Simulation summary

Crystal, Space group, System, Method, Remark, Result
MgBeF4, I4_1/amd, -, "a hybrid's calculation of manganese's light (HSE06 ΔSCF on r²SCAN+U's structure, scaled to measurement)", -, photon energy of Mn(II) emission 2.42 eV
HfSiSe, P4/nmm, p-type carriers, r²SCAN + SOC, "The undoped crystal's own electrons and holes change the coefficient by 10 μV/K or more up to 10²¹ per cm³ at 300 K, up to 10²¹ at 600 K and up to 10²¹ at 900 K, and the second set's often at heavier doping and lower temperature too. Those values, of which some even have their sign reversed, hang on the overlap, and on giving electrons and holes the same relaxation time. r2SCAN can close a real gap. HSE06 gives these bands no gap", maximum PF/τ at 900 K 3.8 ×10¹⁰ W/(m K² s)
CuCo2Se3, Cmcm, -, r²SCAN+rVV10, -, density 6.40 g/cc; energy relative to competing phases 220 meV atom⁻¹; E_coh 3.81 eV/atom; DOS at EF 0.56 per eV per atom
W2Mo2SeTe7, P3m1, uniaxial strain ε = +1% along [1-100], HSE06, -, calculated min. direct gap 0.782 eV; mh* (harmonic average over directions) 1.260 m₀
HfMoGe, Pnma, "Ge 3d core level, reference: germanium, in space group 227", r²SCAN, -, BE relative to EF 28.60 eV; BE shift -0.76 eV; initial-state core-level shift -0.53 eV; screening correction to the initial-state core-level shift -0.23 eV
WCoP, Pnma, -, r²SCAN, -, real part of the dielectric function at 633 nm 10; imaginary part of the relative permittivity at 633 nm 29
ScZrTaO6, P4_2nm, -, r²SCAN, -, me* 1.80 m₀
YGa2Ge2, P-3m1, -, r²SCAN, -, stiffness matrix element C11 110 GPa; stiffness matrix element C12 66.2 GPa; stiffness matrix element C13 47.8 GPa; stiffness matrix element C33 112 GPa; stiffness matrix element C44 53.7 GPa; stiffness matrix element C14 11.4 GPa